First-principles data

InAl5As6 in R3 | HSE06 | computed minimum vertical band gap 2.302 eV
Li3N in Pm-3m | PBEsol | median optical transition energy E_med 3.360 eV
β-KBiSe2 | HSE06 | computed bandgap 1.75 eV; vs experimental value: optical gap = 1.09 eV (at room temperature, by diffuse reflectance, on a powder)
Ti3Ge in Pm-3n | PET-OMat-S (machine-learned potential) | V/N 16.1 Å³ per atom